Calculated properties

* Ca4ZnO5 in I4: r2SCAN shear modulus G 69.4 GPa, Young's modulus 174 GPa, Poisson ratio 0.25, density ρ 3.90 g/cm³, modulus of hydrostatic compression 116 GPa, elastic anisotropy (universal index) 0.13
* Ba3 Ga2 Te6 in C2/c, No. 15: r2SCAN+rVV10 shifted to the HSE06 gap computed absorption edge offset above Eg 0.46 eV, energy at which direct absorption first reaches 10 per micrometre 2.63 eV, direct absorption coefficient at 589 nm 0.087 per μm, ideal solar cell efficiency for a 0.5 μm thick absorber with direct absorption only 13.4 %
* Ni57Ta43 glass: r2SCAN (remark: a learned potential made the glass; not converged) absolute thermoelectric power at 300 K 1.2 uV/K
* 4H-SnS2, under 4 GPa: TASK computed electronic band gap 1.61 eV; vs lab value: SnS2 (4-layer polytype, P63mc) at ambient pressure: band gap = 2.22 eV (optical absorption)
* Cd3 Mg2 S3 Te2 in R3m, No. 160: r2SCAN softest optical mode frequency at q = 0 (negative if unstable) 25.44 cm^-1
* CsLiS in R-3m: HSE06 average volume per atom 32.3 A^3/atom
* Ga4 Ge1 Sb2 Se1 in I-4, No. 82: G0W0 from r2SCAN computed G0W0 band gap to which the spectrum is shifted 0.78 eV, bandgap calculated with G0W0 0.78 eV
* Au4 Ba3 Mg2 Sr2 in P-3m1, No. 164: r2SCAN+rVV10 L* 85, a* value 1, colour coordinate b* 1, C* value in CIELAB color space 1
* SrPtGa in P-6m2, Si substituting for Ga, 1 in 8: HSE06 near-Fermi-level density of states (DOS, window half-width ≈ 0.4 eV) 0.507 states/eV per atom
* MoSi2-type Au2Al, biaxially strained by -0.5% in the (001) plane: PBEsol softest optical mode frequency at q = 0 (negative if unstable) 91.57 cm^-1
* Al1 As4 Ga2 In1 in Amm2, No. 38: LDA (remark: doubtful: the gap is so narrow that the bands may be crossed or inverted) computed minimum direct band gap 0.122 eV
* Cd1 Cu2 Ge1 Se1 Te3 in Cm, No. 8, hole carriers: r2SCAN with spin–orbit coupling (remark: The undoped crystal's own electrons and holes change the coefficient by 10 μV/K or more up to 10¹⁹ per cm³ at 300 K, up to 10²⁰ at 600 K and up to 10²⁰ at 900 K, and the second set's often at heavier doping and lower temperature too. Those values, of which some even have their sign reversed, hang on the gap, and on giving electrons and holes the same relaxation time. r2SCAN usually makes a gap too narrow. HSE06 gives these bands a gap of 0.52 eV) thermopower at 300 K for a doping level of 1e+18 cm⁻³ -2 uV/K, thermopower at 300 K for a doping level of 1e+19 cm⁻³ 163 uV/K, thermopower at 300 K for a doping level of 1e+20 cm⁻³ 96 uV/K, thermopower at 300 K for a doping level of 1e+21 cm⁻³ 39 uV/K
* Ir3 Ti4 V1 in I4/mmm, No. 139: PBEsol softest optical mode frequency at q = 0 (negative if unstable) 128.3 cm^-1, phonon resistivity ρph perpendicular to c at T = 300 K 29.61 μΩ·cm, phonon resistivity ρph parallel to c at T = 300 K 41.50 μΩ·cm, electron-phonon coupling strength λ 0.202, electronic mean free path ℓ at 300 K 9.517 nm
* α-rhombohedral B, biaxially strained by +2.4% in the (11-20) plane: PET-OMAD-S (machine-learned potential) strain energy Es 12.95 meV per atom, mean in-plane stress (negative in compression) 11.51 GPa
* Cr3 N1 Pd1 in P-4m2, No. 115, neutral palladium vacancy, under palladium-rich conditions: r2SCAN change in net magnetisation 0.2 μ_B
* La3AmO7 in Cmcm: r2SCAN nearest-neighbour bond length d(Am–O) 2.11 Å, nearest-neighbour bond length d(La–O) 2.35 Å
* O12 Sc6 V1 in R-3, No. 148: HSE06 computed spin-resolved band gap (one channel) 3.34 eV
* NiGe on O-terminated diamond(001): r2SCAN with HSE06 band edges (remark: this method failed its lab check) n-type Schottky barrier height 3.29 eV, p-type Schottky barrier height 2.01 eV
* amorphous Ta88La12 oxide: r2SCAN+rVV10 (remark: a learned potential made the glass) high-frequency dielectric constant 4.19, εs 19.3
* Li5 Mg1 Mn1 N4 in Pmmn, No. 59: r2SCANh (remark: the magnetic order is undecided) highest magnetic moment on any atom 1.67 μ_B, Js 0.00 T, energetic preference for ferromagnetism over the lowest-lying alternative ordering -0.2 meV per magnetic atom
* Pm-3m LaPb3(110) on I4/mmm Ba2ZnN2(001): r2SCAN+rVV10 (remark: this method failed a lab check: work of separation) work of separation per unit area 0.99 J/m^2
* CuHg2AlTe4 in Pmn21, Al on Cu's site, in the growth that favours it most: r2SCAN+rVV10 with HSE06 band edges (remark: further charges may be stable) E_f(q = +2, EF = E_VBM) -0.07 eV, E_f(q = +1, EF = E_VBM) 0.92 eV, E_f(q = 0, EF = E_VBM) 1.93 eV
* film of tantalum nitride (11-20) [P-6m2] on hexagonal zinc oxide (11-20): r2SCAN+rVV10 minimum atom–atom distance between film and substrate 2.01 Å, interface dipole potential 0.33 eV
* Bi1 Hg2 Li1 S4 in I-42m, No. 121: r2SCAN+rVV10 nearest-neighbour bond length d(Li–S) 2.41 Å, nearest-neighbour bond length d(Hg–S) 2.56 Å, nearest-neighbour bond length d(Bi–S) 2.70 Å